1. HgCd2Te3 (space group Cc), against: CdTe: G0W0@r2SCAN calculated band gap by G0W0 1.04 eV
2. SnZrO₄ (space group Cmmm): G0W0@r2SCAN calculated band gap by G0W0 4.40 eV
3. cubic pyrochlore cadmium pyroniobate: G0W0@r2SCAN calculated band gap by G0W0 3.60 eV
4. 2H-molybdenum diselenide: G0W0@r2SCAN calculated band gap by G0W0 1.29 eV; vs observed: band gap = 1.08 eV (2H, 300 K, photocurrent spectroscopy)